We ran r2SCAN+U+rVV10 on monoclinic FePb3As8O24 in C2/m, no. 12 (remark: the magnetic order is undecided) and found that its maximum on-site magnetic moment is 3.67 Bohr magnetons, its μ_0M_s is 0.00 T and its energetic preference for ferromagnetism over the lowest-lying alternative ordering is -0.4 meV per magnetic atom. When MnCl2 in Pbcn is calculated with r2SCAN+U+rVV10, the maximum on-site magnetic moment is 4.47 Bohr magnetons, the μ_0M_s is 0.00 T and the energetic preference for ferromagnetism over the lowest-lying alternative ordering is -34 meV per magnetic atom. When orthorhombic GaNiNb in Cmcm, no. 63 is calculated with r2SCAN meta-GGA, the maximum on-site magnetic moment is 0.43 Bohr magnetons, the μ_0M_s is 0.24 T, the absolute DOS spin polarization at E_F is 27 % and the energetic preference for ferromagnetism over the lowest-lying alternative ordering is 7 meV per magnetic atom. When tetragonal FeTi4Si3 in I4/mcm, no. 140 is calculated with r2SCAN meta-GGA, the maximum on-site magnetic moment is 2.49 Bohr magnetons, the μ_0M_s is 0.00 T, the absolute DOS spin polarization at E_F is 0.0 % and the energetic preference for ferromagnetism over the lowest-lying alternative ordering is -27.6 meV per magnetic atom. When orthorhombic MnBaO2 in Cmcm, no. 63 is calculated with r2SCAN+rVV10, the maximum on-site magnetic moment is 2.51 Bohr magnetons, the μ_0M_s is 0.00 T, the absolute DOS spin polarization at E_F is 0.0 % and the energetic preference for ferromagnetism over the lowest-lying alternative ordering is -69.2 meV per magnetic atom. In the lab, Mn2PdPt (alloy, P4/mmm) shows an ordered moment of 4.09 μB (for Mn, 296 K, neutron powder diffraction). When Mn2PdPt in Pmmm is calculated with r2SCAN meta-GGA, the maximum on-site magnetic moment is 4.07 Bohr magnetons, the μ_0M_s is 0.00 T, the absolute DOS spin polarization at E_F is 0.0 % and the energetic preference for ferromagnetism over the lowest-lying alternative ordering is -185 meV per magnetic atom. When Gd4PdAs4 in R3m is calculated with r2SCAN meta-GGA (remark: the magnetic order is undecided), the maximum on-site magnetic moment is 7.04 Bohr magnetons, the μ_0M_s is 0.00 T, the absolute DOS spin polarization at E_F is 0.0 % and the energetic preference for ferromagnetism over the lowest-lying alternative ordering is -3 meV per magnetic atom. When orthorhombic VOF in Pmn2_1, no. 31 is calculated with GGA-PBE, the maximum on-site magnetic moment is 1.51 Bohr magnetons, the μ_0M_s is 0.70 T, the absolute DOS spin polarization at E_F is 100 % and the energetic preference for ferromagnetism over the lowest-lying alternative ordering is 4 meV per magnetic atom. When triclinic FeB2O4 in P-1, no. 2 is calculated with r2SCAN+U, the maximum on-site magnetic moment is 3.48 Bohr magnetons, the μ_0M_s is 0.00 T and the energetic preference for ferromagnetism over the lowest-lying alternative ordering is -14 meV per magnetic atom. When rhombohedral ReMnRa2O6 in R-3m, no. 166 is calculated with r2SCAN meta-GGA, the maximum on-site magnetic moment is 4.12 Bohr magnetons, the μ_0M_s is 0.16 T, the absolute DOS spin polarization at E_F is 100 % and the energetic preference for ferromagnetism over the lowest-lying alternative ordering is 13 meV per magnetic atom. When triclinic WFeF6 in P-1, no. 2 is calculated with r2SCAN+U, the maximum on-site magnetic moment is 3.45 Bohr magnetons and the μ_0M_s is 0.21 T. When monoclinic MnZnF4 in P2/c, no. 13 is calculated with r2SCAN+U, the maximum on-site magnetic moment is 4.25 Bohr magnetons, the μ_0M_s is 0.00 T and the energetic preference for ferromagnetism over the lowest-lying alternative ordering is -1 meV per magnetic atom. When orthorhombic PdFeP in Pnma, no. 62 is calculated with r2SCAN meta-GGA, the maximum on-site magnetic moment is 1.52 Bohr magnetons, the μ_0M_s is 0.00 T, the absolute DOS spin polarization at E_F is 0.0 % and the energetic preference for ferromagnetism over the lowest-lying alternative ordering is -19 meV per magnetic atom. We ran r2SCAN+U on trigonal V3K3O8 in P-3m1, no. 164 and found that its maximum on-site magnetic moment is 1.48 Bohr magnetons, its μ_0M_s is 0.00 T and its energetic preference for ferromagnetism over the lowest-lying alternative ordering is -4 meV per magnetic atom. We ran r2SCAN meta-GGA on Li2Ni3MnO8 in R-3m and found that its maximum on-site magnetic moment is 2.48 Bohr magnetons, its μ_0M_s is 0.26 T, its absolute DOS spin polarization at E_F is 64 % and its energetic preference for ferromagnetism over the lowest-lying alternative ordering is -18 meV per magnetic atom. When orthorhombic Fe6Na3O10 in Pna2_1, no. 33 is calculated with r2SCAN+U, the maximum on-site magnetic moment is 3.73 Bohr magnetons. We ran r2SCAN+U on rhombohedral NiMgCl4 in R-3m, no. 166 (remark: the magnetic order is undecided) and found that its maximum on-site magnetic moment is 1.68 Bohr magnetons, its μ_0M_s is 0.18 T and its energetic preference for ferromagnetism over the lowest-lying alternative ordering is 0.0 meV per magnetic atom. As measured, Pt3V (Cu3Au type, Pm-3m) has a saturation moment per atom of 0.0253 μB (atomically ordered). As measured, Pt3V (phase not stated) has an ordered moment of 1 μB (for V, 1.7 K, atomically ordered). We ran GGA-PBE on hexagonal Pt3V in P6_3/mmc, no. 194 and found that its maximum on-site magnetic moment is 0.80 Bohr magnetons, its μ_0M_s is 0.00 T, its absolute DOS spin polarization at E_F is 0.0 % and its energetic preference for ferromagnetism over the lowest-lying alternative ordering is -1 meV per magnetic atom. We ran HSE06 hybrid DFT on monoclinic Ni3Li5O8 in Cm, no. 8 and found that its maximum on-site magnetic moment is 1.62 Bohr magnetons, its μ_0M_s is 0.00 T and its energetic preference for ferromagnetism over the lowest-lying alternative ordering is -21 meV per magnetic atom. We ran r2SCAN meta-GGA on orthorhombic IrMnZr2Si2 in Pmn2_1, no. 31 and found that its maximum on-site magnetic moment is 3.20 Bohr magnetons, its μ_0M_s is 0.00 T, its absolute DOS spin polarization at E_F is 0.0 % and its energetic preference for ferromagnetism over the lowest-lying alternative ordering is -88 meV per magnetic atom. When cubic GaRh2Pa in Fm-3m, no. 225 is calculated with r2SCAN meta-GGA (remark: the magnetic order is undecided), the maximum on-site magnetic moment is 0.27 Bohr magnetons, the μ_0M_s is 0.06 T, the absolute DOS spin polarization at E_F is 2 % and the energetic preference for ferromagnetism over the lowest-lying alternative ordering is 4 meV per magnetic atom. When orthorhombic NiCrB3 in Cmcm, no. 63 is calculated with r2SCAN meta-GGA, the maximum on-site magnetic moment is 1.75 Bohr magnetons, the μ_0M_s is 0.00 T, the absolute DOS spin polarization at E_F is 0.0 % and the energetic preference for ferromagnetism over the lowest-lying alternative ordering is -80.7 meV per magnetic atom. When monoclinic GdKGeSe4 in P2_1, no. 4 is calculated with r2SCAN+rVV10, the maximum on-site magnetic moment is 7.00 Bohr magnetons, the μ_0M_s is 0.00 T and the energetic preference for ferromagnetism over the lowest-lying alternative ordering is 0.0 meV per magnetic atom. We ran GGA-PBE on tetragonal FeU2Sb4 in P-4m2, no. 115 and found that its maximum on-site magnetic moment is 1.83 Bohr magnetons, its μ_0M_s is 0.00 T and its absolute DOS spin polarization at E_F is 0.0 %. When FeCo3P2 in P4mm is calculated with r2SCAN meta-GGA, the maximum on-site magnetic moment is 2.49 Bohr magnetons, the μ_0M_s is 0.00 T, the absolute DOS spin polarization at E_F is 0.0 % and the energetic preference for ferromagnetism over the lowest-lying alternative ordering is -6 meV per magnetic atom. We ran r2SCAN meta-GGA on monoclinic TiNi4Li3O8 in C2/m, no. 12 and found that its maximum on-site magnetic moment is 1.59 Bohr magnetons, its μ_0M_s is 0.25 T, its absolute DOS spin polarization at E_F is 100 % and its energetic preference for ferromagnetism over the lowest-lying alternative ordering is -87 meV per magnetic atom. When orthorhombic Ga2Mn in Cmmm, no. 65 is calculated with r2SCAN+rVV10, the maximum on-site magnetic moment is 3.19 Bohr magnetons and the absolute DOS spin polarization at E_F is 6 %. When hexagonal Mo2MnN3 in P6_3/mmc, no. 194 is calculated with r2SCAN meta-GGA, the maximum on-site magnetic moment is 3.77 Bohr magnetons, the μ_0M_s is 0.00 T, the absolute DOS spin polarization at E_F is 0.0 % and the energetic preference for ferromagnetism over the lowest-lying alternative ordering is -220 meV per magnetic atom. We ran r2SCAN+rVV10 on rhombohedral AlMn3TlO8 in R-3m, no. 166 (remark: the magnetic order is undecided) and found that its maximum on-site magnetic moment is 2.54 Bohr magnetons, its μ_0M_s is 0.57 T and its energetic preference for ferromagnetism over the lowest-lying alternative ordering is -0.6 meV per magnetic atom. We ran GGA-PBE on Gd5Mo2O12 in C2/m and found that its maximum on-site magnetic moment is 6.80 Bohr magnetons, its μ_0M_s is 0.00 T and its energetic preference for ferromagnetism over the lowest-lying alternative ordering is -6 meV per magnetic atom. When Gd6FeCuCd in Immm is calculated with r2SCAN meta-GGA, the maximum on-site magnetic moment is 7.42 Bohr magnetons, the μ_0M_s is 2.21 T and the absolute DOS spin polarization at E_F is 5 %. We ran GGA-PBE on orthorhombic CrZrB4 in Cmmm, no. 65 and found that its maximum on-site magnetic moment is 0.74 Bohr magnetons, its μ_0M_s is 0.00 T, its absolute DOS spin polarization at E_F is 0.0 % and its energetic preference for ferromagnetism over the lowest-lying alternative ordering is -30 meV per magnetic atom.